DFT results

Task: estimate the r²SCAN result for YPt3P (yttrium platinum phosphide) (I4mm).
Answer: ħω_p 3.97 eV, Fermi-surface rms average of vF 5.47 ×10⁵ m/s, interconnect figure of merit ρλ 17.6 ×10⁻¹⁶ Ω m², plasma frequency along the direction where it is lowest 3.96 eV, maximum plasma frequency 3.97 eV and figure of merit ρλ along the optimal transport axis 16.4 ×10⁻¹⁶ Ω m²

Task: estimate the r²SCAN result for Zr3O (zirconium oxide) (R-3c) (+2% biaxial strain in the (11-20) plane).
Answer: unit-cell edge length a 5.714 Å, cell length c 15.89 Å, crystal density 6.558 g/cm³, average distance from each atom to its closest neighbor 2.274 Å, shortest Zr–neighbor distance in the first coordination shell 2.257 Å and longest Zr bond length in the first coordination shell 2.324 Å
As measured, unstrained Zr3O (R-3c) has a = 5.63, c = 15.592 Å (diffraction).

Q: What does r²SCAN give for Sr3Zn2Ge2 (strontium zinc germanide) (C2/m)?
A: The Ge quadrupolar coupling constant CQ (absolute value) is 63.0 MHz and the maximum germanium nuclear quadrupole resonance (NQR) frequency is 10.4 MHz.

Q: What does PET-OMAD-S (machine-learned potential) give for Cd1 Mg1 Se1 Te1 (P4/mmm) (1 + 1 superlattice)?
A: The ΔEf is -0.6 eV/atom.

Task: estimate the HSE06 result for monoclinic wolframite-type CuWO4 (P2/c).
Answer: magnitude of the largest Cu magnetic moment within atomic spheres 0.78 μ_B
Experiment gives CuWO4 (P-1) an ordered moment of 0.67 μB (for Cu).

Q: What does r²SCAN+U+rVV10 give for Rb3Cu2NiBr8 (rubidium copper nickel bromide) (P2_1/m)?
A: The volume magnetization μ0M is 0.027 T and the spin polarization at the Fermi level is 100 %.

Task: estimate the r²SCAN result for CdSnF6 (R-3) (at 300 K).
Answer: lattice thermal conductivity κL of an individual 100 nm crystallite along the a axis 1.8 W/mK, lattice contribution to the thermal conductivity along b within one grain of size 100 nm 1.8 W/mK and phonon thermal conductivity in the c direction inside one 100 nm grain 2.4 W/mK

Q: What does r²SCAN+rVV10 give for Fr3AuS2 (francium gold sulfide) (R-3c)?
A: The energy above the ground-state hull is 0.0 meV per atom, the crystal density is 6.25 g/cm³ and the formation energy with SOC is -1.066 eV/atom.

Q: What does r²SCAN give for AlN (aluminum nitride) (R3m)?
A: The Froehlich coupling parameter of the electron polaron is 0.853, the electron polaron binding energy is 97 meV, the m*_pol (electron) is 0.56 m0, the valence-band Fröhlich constant is 2.00 and the hole polaron binding energy is 232 meV.

Task: estimate the r²SCAN with HSE06 band edges result for Ni2In/Cd2SeTe(001) (remark: this method failed its lab check).
Answer: n-type Schottky barrier height 0.04 eV and p-type Schottky barrier height 1.06 eV

Q: What does r²SCAN+rVV10 shifted to the HSE06 gap give for Ag1 Br2 I1 Li2 (Cmc2_1)?
A: The long-wavelength limit of the optical refractive index n∞ is 1.84, the high-frequency relative permittivity is 3.39, the index of refraction at 589 nm is 1.89, the long-wavelength refractive-index anisotropy is 0.024, the birefringence Δn at 589 nm is 0.030 and the Abbe no. is 27.

Q: What does r²SCAN give for YTaO2(TeO3)2 (Cmce)?
A: The energy above the ground-state hull is 0.0 meV per atom, the energy of cohesion is 5.61 eV/atom, the crystal density is 6.52 g/cm³ and the formation energy with SOC is -2.324 eV/atom.

Task: estimate the MS2 result for Nd3Ni13B2 (neodymium nickel boride) (P6/mmm) (remark: 4f moments left out).
Answer: local spin moment on Ni 0.56 μ_B

Task: estimate the r²SCAN result for YPdZn (Pnma).
Answer: single-crystal elastic constant C44 48.0 GPa, single-crystal elastic constant C55 24.1 GPa and single-crystal elastic constant C66 29.0 GPa

Task: estimate the r²SCAN result for Ag6AuGe (silver gold germanide) (Amm2).
Answer: imaginary part of the interband dielectric function at 0.5 eV 135, imaginary part of the interband dielectric function at 0.75 eV 91, imaginary part of the interband dielectric function at 1 eV 51, imaginary part of the interband dielectric function at 1.25 eV 36, imaginary part of the interband dielectric function at 1.5 eV 26 and imaginary part of the interband dielectric function at 2 eV 13

Q: What does r²SCAN give for Ba1 F6 Ge2 (C2/c)?
A: The single-crystal elastic constant C11 is 52.3 GPa, the single-crystal elastic constant C12 is 16.5 GPa, the single-crystal elastic constant C13 is 14.6 GPa, the single-crystal elastic constant C22 is 27.9 GPa, the single-crystal elastic constant C23 is 24.6 GPa and the single-crystal elastic constant C33 is 55.8 GPa.

Q: What does HSE06 give for interstitial Ni in amorphous Si4O5N2 (remark: this method failed its lab check in oxides; a learned potential made the glass; HSE06 spreads holes too much in silica)?
A: The σ[ε(+2/+1)] over sites, level referenced to the VBM is 0.36 eV and the σ[ε(+1/0)] over sites, level referenced to the VBM is 0.42 eV.

Task: estimate the r²SCAN result for Sc2HfS4 (scandium hafnium sulfide) (Cmmm).
Answer: spectral position of the reflectivity minimum 560 nm and minimum reflectance of the dip 7 %

Task: estimate the r²SCAN+rVV10 result for Au1 Br1 O1 Rb4 (I4mm).
Answer: energy separation ΔE to the next valence band 0.00 eV

Q: What does HSE06 give for AgMoF6 (P-1)?
A: The computed minimum direct energy gap is 1.98 eV.

Task: estimate the r²SCAN result for intermetallic HfIr2Cu (P4/mmm).
Answer: mean imaginary part of the interband dielectric function from 800 to 2500 nm 26

Q: What does r²SCAN+rVV10 give for HgCd3Se4 (P-43m) (at 300 K)?
A: The 100 × F_cubic/F_harmonic at classical thermal displacements is 25, the Γ_4ph as a percentage of Γ_total for heat-carrying phonons is 48 and the percentage contribution of tunneling to thermal conductivity is 9.

Q: What does r²SCAN give for intermetallic Ca2Rh3 (Cmce)?
A: The ħω_p is 3.59 eV, the Fermi-surface rms average of vF is 4.19 ×10⁵ m/s, the interconnect figure of merit ρλ is 17.6 ×10⁻¹⁶ Ω m², the plasma frequency along the direction where it is lowest is 1.45 eV, the maximum plasma frequency is 5.15 eV and the figure of merit ρλ along the optimal transport axis is 9.37 ×10⁻¹⁶ Ω m².

Task: estimate the GGA-PBEsol result for ordered Cd0.5Hg0.5S (I-42d) (+1.5% biaxial strain in the (100) plane, other dimensions held).
Answer: lowest optical-branch frequency at the BZ center (negative for an imaginary mode) 33.67 1/cm

Task: estimate the r²SCAN and r²SCAN+rVV10 result for CaMg2BiP (calcium magnesium bismuth phosphide) (P3m1).
Answer: high-frequency relative permittivity 8.89, ε_ion 6.64, optical index n 2.98, n_max − n_min 0.043, R (below Eg) 0.248 and electronic dipole polarizability 21.9 Å³ per formula unit

Q: What does r²SCAN give for Hf2SnC MAX phase (P63/mmc)?
A: The ΔEf is -0.9 eV/atom.

Q: What does HSE06 give for a Mg_Sb center (5-fold site) in a sheet of F1 In1 S4 Sb2 (1 in 8) (remark: doubtful)?
A: The IP is 6.1 eV.

Task: estimate the r²SCAN+rVV10 result for FrUZrTe5 (Pmma).
Answer: volume magnetization μ0M 0.091 T and spin polarization at the Fermi level 48 %

Task: estimate the AMSET without the carriers' screening of phonons (r²SCAN's bands fitted to HSE06's, with spin-orbit coupling) result for ZrS2 (zirconium disulfide) (P-3m1).
Answer: fraction of electron scattering due to polar phonons in the pure crystal at 900 K 93 %, n-type power factor anisotropy at 900 K (AMSET, best-axis peak over worst-axis value at the same doping) 29.2, (S²σ)_max along the best-performing axis (n-type, T = 900 K, AMSET) 34.4 μW/(cm K²) and n-type electrical conductivity from AMSET at a carrier density of 10¹⁹ cm⁻³ and T = 900 K 9 S/cm

Q: What does r²SCAN give for V4Mn3Ir (Pmmm)?
A: The V/N is 14 Å3/atom.

Task: estimate the r²SCAN result for intermetallic TaV4Mo5 (P4/mmm).
Answer: zz component of the Ta electric-field-gradient tensor in its principal axis system 2.53 ×10²¹ V/m², η of the EFG at Ta 0.00, Ta quadrupolar coupling constant CQ (absolute value) 194 MHz and maximum tantalum nuclear quadrupole resonance (NQR) frequency 41.6 MHz

Task: estimate the r²SCAN+rVV10 with HSE06 band edges result for the SiTe2(0001)/PtS2(0001) interface (remark: this method failed a lab check: a barrier's change between two metals on one substrate).
Answer: n-type Schottky barrier height 0.38 eV and p-type Schottky barrier height 0.82 eV